According to r²SCAN+U, harmonic, spinel ZnCo2O4 has an upper limit over lower limit of the lowest-frequency gap in the r2SCAN+U phonon spectrum (set to 1 without a gap) of 1, a phonon zero-point energy E_ZP from r2SCAN with a Hubbard U correction of 82.6 meV per atom and a r2SCAN+U vibrational entropy S_vib at 298 K of 95.2 J/(mol K).

At the PET-OMAD-S (machine-learned potential) level, rock-salt HfN [Fm-3m] shows a directionally averaged linear coefficient of thermal expansion (CTE) at room temperature of 5.371 ppm/°C, a Grüneisen coefficient at a temperature of 300 K of 1.488, a constant-pressure heat capacity at room temperature of 39.38 J/(mol K) and a standard entropy at 298.15 K of 44.46 J/(mol K). In experiments on it, the linear thermal expansion coefficient is 6.9 10⁻⁶/K (fcc), the heat capacity is 39.4 J/(mol K) (298.15 K) and the standard entropy is 45.2 J/(mol K) (cubic, 298 K).

At the r²SCAN+rVV10, harmonic, at constant volume level, Ba2TiO4 [Cmcm] shows a molar heat capacity at constant volume at 298 K (harmonic, r²SCAN) of 146.3 J/(mol K). Experiment gives Ba2TiO4 (P21/c) a heat capacity of 36.48 cal/(mol K) (298 K).

At the r²SCAN+rVV10, harmonic, at constant volume level, Ba4Ti3SnO12 [Cm] shows a molar heat capacity at constant volume at 298 K (harmonic, r²SCAN) of 404 J/(mol K).

At the PET-OMAD-S (machine-learned potential) level, TaNb3Ru4Sb4 [P-43m] shows a directionally averaged linear coefficient of thermal expansion (CTE) at room temperature of 6.246 ppm/°C, a Grüneisen coefficient at a temperature of 300 K of 1.565, a constant-pressure heat capacity at room temperature of 284.4 J/(mol K) and a standard entropy at 298.15 K of 387.4 J/(mol K).

According to PBE, rock-salt RbCl has a directionally averaged linear coefficient of thermal expansion (CTE) at room temperature of 41.81 ppm/°C, a Grüneisen coefficient at a temperature of 300 K of 1.643, a constant-pressure heat capacity at room temperature of 52.16 J/(mol K) and a standard entropy at 298.15 K of 98.36 J/(mol K). Measurements on it find a linear thermal expansion coefficient of 36 10⁻⁶/K (293 K), a Grüneisen parameter of 1.629 (rock salt, 298 K), a heat capacity of 52.3 J/(mol K) (298.15 K) and a standard entropy of 95.9 J/(mol K) (298 K).

At the PBEsol level, TaRuN [P4/nmm] shows a lowest optical phonon frequency at Γ (imaginary shown as negative) of 69.87 cm⁻¹, a directionally averaged linear coefficient of thermal expansion (CTE) at room temperature of 6.705 ppm/°C, a Grüneisen coefficient at a temperature of 300 K of 2.153, a constant-pressure heat capacity at room temperature of 64.02 J/(mol K) and a standard entropy at 298.15 K of 81.03 J/(mol K).

At the PBEsol, quasi-harmonic to first order, at constant pressure, with the electrons' part, if any level, Zr5Sn3B [P6_3/mcm] shows a heat capacity at constant pressure at 300 K by PBEsol of 212.4 J/(mol K).

According to PBEsol, NaSnAs [P63mc] has a standard entropy at 298.15 K of 126.75 J/(mol K).

According to a learned potential, harmonic, on a structure that the potential relaxed and DFT didn't, BiTeO3F [P21] has a zero-point energy from a machine-learned potential of 54.5 meV per atom and a vibrational contribution to the entropy at T = 298 K (ML potential) of 160.2 J/(mol K).

At the LDA level, Sr4TeS3 [Pm-3m] shows an average high-frequency dielectric constant of 5.412, a directionally averaged linear coefficient of thermal expansion (CTE) at room temperature of 14.44 ppm/°C, a Grüneisen coefficient at a temperature of 300 K of 1.580, a constant-pressure heat capacity at room temperature of 195.28 J/(mol K), a standard entropy at 298.15 K of 298.48 J/(mol K) and a mean long-wavelength refractive index of 2.326.

At the PBEsol level, B2 CoAl [Pm-3m] shows a directionally averaged linear coefficient of thermal expansion (CTE) at room temperature of 9.141 ppm/°C, a Grüneisen coefficient at a temperature of 300 K of 1.666, a constant-pressure heat capacity at room temperature of 43.90 J/(mol K) and a standard entropy at 298.15 K of 42.24 J/(mol K). In experiments on CoAl (Pm-3m), the standard entropy is 54.4 J/(mol K) (cubic, 298 K).

According to PBEsol, rock-salt RbF [Fm-3m] has a directionally averaged linear coefficient of thermal expansion (CTE) at room temperature of 34.63 ppm/°C, a Grüneisen coefficient at a temperature of 300 K of 1.661, a constant-pressure heat capacity at room temperature of 50.62 J/(mol K) and a standard entropy at 298.15 K of 80.84 J/(mol K). As measured, it has a linear thermal expansion coefficient of 27 10⁻⁶/K (rock-salt), a Grüneisen parameter of 1.4 (298 K, thermodynamic Grüneisen parameter), a heat capacity of 50.5 J/(mol K) (298 K) and a standard entropy of 75.3 J/(mol K) (rock-salt, 298 K).

According to self-consistent phonons (a learned potential corrected by r²SCAN+rVV10, on DFT's structure as the potential relaxed it when warm), AgPb3SbTe5 [R3m] (temperature: 600) has a SCPH phonon free energy at 600 K using a machine-learned potential corrected to r2SCAN of -280.3 meV per atom, a SCPH vibrational entropy S_vib at 600 K (r2SCAN-corrected potential) of 700 J/(mol K) and a temperature above which the structure is dynamically stable by SCPH with a machine-learning potential corrected to r2SCAN of 0.0 K.

At the PBEsol, harmonic, at constant volume level, CsTaB2O6 [Pmn21] shows a harmonic lattice specific heat at 298 K computed with the PBEsol functional of 164 J/(mol K).

At the PBEsol level, SrCa2NBi [P4/mmm] shows a directionally averaged linear coefficient of thermal expansion (CTE) at room temperature of 13.65 ppm/°C, a Grüneisen coefficient at a temperature of 300 K of 1.429, a constant-pressure heat capacity at room temperature of 117.90 J/(mol K) and a standard entropy at 298.15 K of 173.85 J/(mol K).

At the a learned potential, harmonic, on a structure that the potential relaxed and DFT didn't level, K2Ag3InTe4 [P4_2/mcm] (element: K) shows an ω_upper/ω_lower of the lowest phonon gap (MLIP, 1 if none) of 1.1, a zero-point energy from a machine-learned potential of 15.9 meV per atom, a vibrational contribution to the entropy at T = 298 K (ML potential) of 508 J/(mol K) and a centroid of the K partial VDOS from a machine-learned force field (MLFF) of 83 cm⁻¹.

According to PET-OMAD-S (machine-learned potential), Pb3STe2 [P-3m1] has a lowest optical phonon frequency at Γ (imaginary shown as negative) of 41.41 cm⁻¹, a directionally averaged linear coefficient of thermal expansion (CTE) at room temperature of 26.47 ppm/°C, a linear thermal expansion coefficient perpendicular to the c axis at room temperature of -23.63 ppm/°C, a c-axis coefficient of thermal expansion (CTE) at room temperature of 126.7 ppm/°C, a Grüneisen coefficient at a temperature of 300 K of 2.694 and a constant-pressure heat capacity at room temperature of 156.96 J/(mol K).

According to PBEsol, chalcopyrite LiGaTe2 [I-42d] has a lowest optical phonon frequency at Γ (imaginary shown as negative) of 41.82 cm⁻¹, a directionally averaged linear coefficient of thermal expansion (CTE) at room temperature of 9.335 ppm/°C, a Grüneisen coefficient at a temperature of 300 K of 0.628, a constant-pressure heat capacity at room temperature of 93.48 J/(mol K) and a standard entropy at 298.15 K of 154.04 J/(mol K). In experiments on it, the linear thermal expansion coefficient is 9.8 10⁻⁶/K (chalcopyrite, 303 to 563 K, variable-temperature powder XRD).

According to PBEsol, harmonic, LuO(OH) [Pca2_1] has a ratio of upper to lower edge frequency of the lowest phonon band gap (PBEsol, 1 if no gap) of 1.23, a PBEsol zero-point energy of 117.5 meV per atom and a harmonic lattice entropy at 298 K from PBEsol phonons of 72.8 J/(mol K).

According to PBEsol, harmonic, Ti2CN [R-3m] has a ratio of upper to lower edge frequency of the lowest phonon band gap (PBEsol, 1 if no gap) of 1.14, a PBEsol zero-point energy of 79.7 meV per atom and a harmonic lattice entropy at 298 K from PBEsol phonons of 53.6 J/(mol K).

At the a learned potential, harmonic, at constant volume, on a structure that the potential relaxed and DFT didn't level, NaCa4B3O9 [C2] shows a harmonic heat capacity at 298 K by a learned potential of 287 J/(mol K).

According to PBEsol, NaLi2Rh3O6 [C2/m] has an average high-frequency dielectric constant of 7.154, a directionally averaged linear coefficient of thermal expansion (CTE) at room temperature of 15.97 ppm/°C, a Grüneisen coefficient at a temperature of 300 K of 1.799, a constant-pressure heat capacity at room temperature of 239.3 J/(mol K), a standard entropy at 298.15 K of 213.1 J/(mol K) and a mean long-wavelength refractive index of 2.675.

According to PET-OMAD-S (machine-learned potential), AlB2-type NbB2 [P6/mmm] has a lowest optical phonon frequency at Γ (imaginary shown as negative) of 402.5 cm⁻¹, a directionally averaged linear coefficient of thermal expansion (CTE) at room temperature of 7.337 ppm/°C, a linear thermal expansion coefficient perpendicular to the c axis at room temperature of -4.373 ppm/°C, a c-axis coefficient of thermal expansion (CTE) at room temperature of 30.76 ppm/°C, a Grüneisen coefficient at a temperature of 300 K of 1.820 and a constant-pressure heat capacity at room temperature of 50.52 J/(mol K). As measured, it has a linear thermal expansion coefficient of 8 10⁻⁶/K, a linear thermal expansion coefficient of 5.51 10⁻⁶/K (polycrystal, in the basal plane, 298 to 1023 K, high-temperature X-ray diffraction), a linear thermal expansion coefficient of 8.4 10⁻⁶/K (along c) and a heat capacity of 48 J/(mol K) (hexagonal).